Calculated properties

Tl2SeO4 [Pnma] | r²SCAN | S_vib(50 K): 72.8 J/(mol K) | S_vib(100 K): 133.7 J/(mol K) | S_vib(200 K): 211.4 J/(mol K) | S_vib(298 K): 264.6 J/(mol K) | S_vib(600 K): 371.7 J/(mol K) | S_vib(1000 K): 457.1 J/(mol K) [observed: standard entropy = 56 cal/(mol K) (298 K)]
a-W–B (63 at.% W and 37 at.% B) | r²SCAN (remark: a learned potential made the glass) | N(E_F): 0.41 per eV per atom | noninteracting Sommerfeld coefficient: 1.15 ×10⁻⁴ k_B/K per atom
nickel diphosphide (NiP2) [#58] | PET-OMAD-S (machine-learned potential) | lowest optical phonon frequency at Γ (imaginary shown as negative): 154.8 1/cm | average linear thermal expansion coefficient at 300 K: 7.738 10⁻⁶/K | Grüneisen γ(300 K): 1.230 | Cp (300 K): 63.81 J/(mol K) | 298.15 K entropy: 61.98 J/(mol K) [observed: NiP2 (C2/c): standard entropy = 73.3 J/(mol K) (298 K); NiP2 (cubic pyrite type, Pa-3): heat capacity = 66.96 J/(mol K) (ceramic, 303.64 K, calorimetry with 4He cooling)]
CrRh6Ru [#123] | PBEsol+DMFT | coefficient of the T-linear term in the electronic heat capacity: 51.792 mJ/(mol K²)
La6PtSb2 [P-62m] | r2SCAN+rVV10 | energy above the convex hull: 36 meV atom⁻¹ | atomization energy per atom: 5.11 eV per atom | N(E_F): 0.71 per eV per atom | band-structure Sommerfeld coefficient γ_band: 15.03 mJ/(mol K²) | crystallographic density D_x: 7.51 g/cc | E_form (SOC): -0.986 eV per atom
Se6Tl2U3 [#12] | r2SCAN+rVV10 | energy above the convex hull: 35 meV atom⁻¹ | atomization energy per atom: 4.82 eV per atom | N(E_F): 0.49 per eV per atom | band-structure Sommerfeld coefficient γ_band: 12.6 mJ/(mol K²) | crystallographic density D_x: 7.59 g/cc | E_form (SOC): -1.245 eV per atom
As4La5S [#139] | r2SCAN+rVV10 | energy above the convex hull: 14 meV atom⁻¹ | atomization energy per atom: 5.62 eV per atom | N(E_F): 0.22 per eV per atom | band-structure Sommerfeld coefficient γ_band: 5.3 mJ/(mol K²) | crystallographic density D_x: 5.95 g/cc
Al9LaRh2 [#141] | r²SCAN | energy above the convex hull: 10 meV atom⁻¹ | atomization energy per atom: 4.57 eV per atom | N(E_F): 0.38 per eV per atom | band-structure Sommerfeld coefficient γ_band: 10.8 mJ/(mol K²) | crystallographic density D_x: 4.87 g/cc
Al4CoPtRh2 [#166] | PBEsol+DMFT | coefficient of the T-linear term in the electronic heat capacity: 28.696 mJ/(mol K²)
Rh4Sb3SnSr2 [#115] | r²SCAN | energy above the convex hull: 0.0 meV atom⁻¹ | atomization energy per atom: 4.40 eV per atom | N(E_F): 0.55 per eV per atom | band-structure Sommerfeld coefficient γ_band: 13.0 mJ/(mol K²) | crystallographic density D_x: 8.07 g/cc | E_form (SOC): -0.766 eV per atom
NTi4 [#65] | PBEsol+DMFT at 600 K with a fixed double counting | magnetic-ion contribution to the states at the poorer edge of the DMFT gap (0 if there is no gap or a wide band sets it): 0.00 % | electronic heat capacity coefficient by DMFT: 8.40 mJ/(mol K²)
Ca2NiAu3Ga4 [P-4m2] | PBEsol+DMFT | coefficient of the T-linear term in the electronic heat capacity: 11.81 mJ/(mol K²)
TaNbW2C2 [Pm] | PBEsol+DMFT | coefficient of the T-linear term in the electronic heat capacity: 5.796 mJ/(mol K²)
NV2Zr [#65], external pressure of 15 GPa | PBEsol+DMFT | coefficient of the T-linear term in the electronic heat capacity: 9.196 mJ/(mol K²)
Ca2GaOY [#123] | r²SCAN | energy above the convex hull: 32 meV atom⁻¹ | atomization energy per atom: 4.35 eV per atom | N(E_F): 0.08 per eV per atom | band-structure Sommerfeld coefficient γ_band: 1.00 mJ/(mol K²) | crystallographic density D_x: 4.01 g/cc
Sc4CoZnAlGa [R-3m], 2 + 2 superlattice | PBEsol+DMFT | coefficient of the T-linear term in the electronic heat capacity: 13.592 mJ/(mol K²)
MgP2Rh2 [#139] | r²SCAN | energy above the convex hull: 76 meV atom⁻¹ | atomization energy per atom: 4.63 eV per atom | N(E_F): 0.24 per eV per atom | band-structure Sommerfeld coefficient γ_band: 2.85 mJ/(mol K²) | crystallographic density D_x: 6.56 g/cc
PdSc2Se [#63] | r²SCAN | energy above the convex hull: 46 meV atom⁻¹ | atomization energy per atom: 5.00 eV per atom | N(E_F): 0.68 per eV per atom | band-structure Sommerfeld coefficient γ_band: 6.36 mJ/(mol K²) | crystallographic density D_x: 5.81 g/cc
Al5CuSe8 [#216] | r²SCAN | heat capacity at 50 K and constant volume: 83 J/(mol K) | heat capacity at 100 K and constant volume: 196 J/(mol K) | heat capacity at 200 K and constant volume: 291 J/(mol K) | heat capacity at 298 K and constant volume: 321 J/(mol K) | heat capacity at 600 K and constant volume: 342 J/(mol K) | heat capacity at 1000 K and constant volume: 346 J/(mol K)
MgPd2Al [Fm-3m] | r²SCAN | lowest optical phonon frequency at Γ (imaginary shown as negative): 126.6 1/cm | average linear thermal expansion coefficient at 300 K: 13.31 10⁻⁶/K | Grüneisen γ(300 K): 2.120 | Cp (300 K): 95.56 J/(mol K) | 298.15 K entropy: 128.00 J/(mol K)
RhSn2 [#140] | PBEsol+DMFT | coefficient of the T-linear term in the electronic heat capacity: 2.835 mJ/(mol K²)
CoLaZn3 [#221], external pressure of 10 GPa | PBEsol+DMFT | coefficient of the T-linear term in the electronic heat capacity: 14.615 mJ/(mol K²)
BeH4Yb [#15] | r²SCAN | energy above the convex hull: 0.0 meV atom⁻¹ | atomization energy per atom: 2.98 eV per atom | N(E_F): 0.10 per eV per atom | band-structure Sommerfeld coefficient γ_band: 1.38 mJ/(mol K²) | crystallographic density D_x: 5.81 g/cc | E_form (SOC): -0.448 eV per atom
LaO6SrTi2 [#123] | PBEsol+DMFT | coefficient of the T-linear term in the electronic heat capacity: 10.23 mJ/(mol K²)
LaMgPd2Al [P4/nmm] | r2SCAN, harmonic, at constant volume | r2SCAN harmonic phonon heat capacity at 298 K: 117.5 J/(mol K)
In3Pt2TiY2 [#38] | r²SCAN | energy above the convex hull: 92 meV atom⁻¹ | atomization energy per atom: 4.77 eV per atom | N(E_F): 0.50 per eV per atom | band-structure Sommerfeld coefficient γ_band: 9.44 mJ/(mol K²) | crystallographic density D_x: 9.24 g/cc | E_form (SOC): -0.826 eV per atom
Mg9Sc11Zn4 [#65] | r²SCAN | energy above the convex hull: 19 meV atom⁻¹ | atomization energy per atom: 2.88 eV per atom | N(E_F): 0.81 per eV per atom | band-structure Sommerfeld coefficient γ_band: 45.8 mJ/(mol K²) | crystallographic density D_x: 3.10 g/cc
Ir8ScY3 [#160] | r²SCAN | energy above the convex hull: 14 meV atom⁻¹ | atomization energy per atom: 6.97 eV per atom | N(E_F): 0.54 per eV per atom | band-structure Sommerfeld coefficient γ_band: 15.2 mJ/(mol K²) | crystallographic density D_x: 14.58 g/cc | E_form (SOC): -0.862 eV per atom
CuNi5Rh4 [#12] | r²SCAN | energy above the convex hull: 51 meV atom⁻¹ | atomization energy per atom: 4.84 eV per atom | N(E_F): 1.05 per eV per atom | band-structure Sommerfeld coefficient γ_band: 24.6 mJ/(mol K²) | crystallographic density D_x: 10.49 g/cc
CrHf2In [#123] | PBEsol+DMFT | coefficient of the T-linear term in the electronic heat capacity: 7.640 mJ/(mol K²)
ScZr4N5 [I4/m] | r2SCAN, harmonic, at constant volume | r2SCAN harmonic phonon heat capacity at 298 K: 196 J/(mol K)
Pt2Pd2Ni5 [C2/m], (100) surface, 10.4 Å film | PBEsol+DMFT | coefficient of the T-linear term in the electronic heat capacity: 119.34 mJ/(mol K²)